formula	space group	system	theory	remark	result	lab value
Mn₂S₆Sn	C2/m, No. 12	-	r²SCAN+rVV10	-	nearest-neighbour Mn–S distance 2.32 Å; nearest-neighbour Sn–S distance 2.53 Å	-
Cd₄S₃Se	Pmn2₁, No. 31	-	Boltzmann equation in r²SCAN	-	off-diagonal fraction κ_OD/κ_L at 300 K (BTE, r2SCAN) 1.75 %; r2SCAN anisotropy ratio (max/min) of the lattice thermal conductivity κ_L at 300 K 1.17; minimum over directions of the r2SCAN lattice thermal conductivity (LTC) at 300 K 7.63 W m-1 K-1; average frequency-normalised phonon broadening at 300 K at the r2SCAN level 1.6 %; directionally averaged lattice thermal conductivity κ_L at 300 K from the r2SCAN phonon BTE 8.19 W m-1 K-1	-
fluor-topaz (Al₂F₂O₄Si)	-	-	DFT-r2SCAN	-	atomic volume 9.5 Å3/atom	volume = 9.57 Å³/atom (298 K, diffraction)
Al₄Au₂La	Pnma, No. 62	-	DFT-r2SCAN	-	calculated band gap including spin-orbit coupling 0.00 eV	-
C4H6CdN8S2	P21/c	-	r²SCAN+rVV10	-	vertical distance between the top and bottom atoms of a layer 10.83 Å; layer-to-layer distance in the crystal 11.31 Å; shortest interatomic distance between layers 2.50 Å	-
GePdPt₆	Fmmm, No. 69	-	DFT-r2SCAN	-	bare plasma frequency ω_pl 4.36 eV; Fermi velocity v_F (rms) 3.02 ×10⁵ m/s; bulk resistivity × electron mean free path 9.09 ×10⁻¹⁶ Ω m²; ω_p,min 3.68 eV; maximum plasma frequency 5.24 eV; figure of merit ρλ along the optimal transport axis 6.68 ×10⁻¹⁶ Ω m²	-
Al₂C	P-3m1, No. 164	-	DFT-PBEsol	-	electronic DOS in a window of about ±0.2 eV centered on the Fermi energy 0.321 states/eV per atom	-
Ca₂N₃Ta	Cmc2₁, No. 36	at 300 K	DFT-r2SCAN	-	lattice thermal conductivity along the a axis 12 W m-1 K-1; lattice thermal conductivity κ_l in the b direction 13 W m-1 K-1; LTC along the c-axis 19 W m-1 K-1	-
AsBaSe₃	P2₁/c, No. 14	at 600 K	r²SCAN+rVV10	-	lattice thermal conductivity κ_L of an individual 100 nm crystallite along the a axis 0.43 W m-1 K-1; lattice thermal conductivity along the b axis within a single 100 nm grain 0.41 W m-1 K-1; κ_L along c in a single 100 nm grain 0.54 W m-1 K-1	-
HfIr₅Sc₄	P4/mmm, No. 123	-	DFT-r2SCAN	-	unscreened Drude plasma energy 5.09 eV; lowest principal unscreened plasma frequency 3.32 eV; lowest plasmon energy ħω_pl 13.11 eV; LSPR quality factor −ε′/ε″ (λ = 633 nm) 0.41; α_s (opaque sample) 39 %; visible light transmittance of a 10 nm film 36 %	-
GaY₃Zn₂	C2/m, No. 12	-	DFT-PBEsol	-	atomic volume 21.9 Å3/atom	-
Cr₂O₈ScY	F222, No. 22	-	r²SCAN+U shifted to the HSE06 gap	-	calculated excess of the optical onset over the energy gap 0.42 eV; direct absorption edge (α = 10 μm⁻¹) 2.19 eV; direct absorption coefficient at 589 nm 0.00 per μm; ideal solar cell efficiency for a 0.5 μm thick absorber with direct absorption only 10.9 %	-
RBBF	R32, No. 155	at 300 K	DFT-r2SCAN	-	median group velocity of heat-carrying phonons along the direction of lowest thermal conductivity 1.5 km s⁻¹; median lifetime of phonons carrying heat along the worst-conducting direction 6.0 ps	-
H₆LiNa₂Rh	P-3m1, No. 164	-1.6% biaxial strain in the (0001) plane	DFT-HSE06	without LO-TO splitting	highest phonon wavenumber at q = 0 (without LO–TO splitting) 1940 cm-1	-
AlH3	R-3c	at 600 K	DFT-r2SCAN	-	κ_L 30 W m-1 K-1; isotopically pure lattice thermal conductivity 30 W m-1 K-1; lattice contribution to the thermal conductivity with 100 nm grains 22 W m-1 K-1; lattice thermal diffusivity α_L 9.2 mm²/s; constant-volume heat capacity 3.31 MJ/(m³ K); mode-heat-capacity-weighted average anharmonic linewidth as a percentage of frequency 2.7	-
BiCsO₅Sr₂	Immm, No. 71	-	DFT-HSE06	-	calculated direct band gap 2.957 eV	-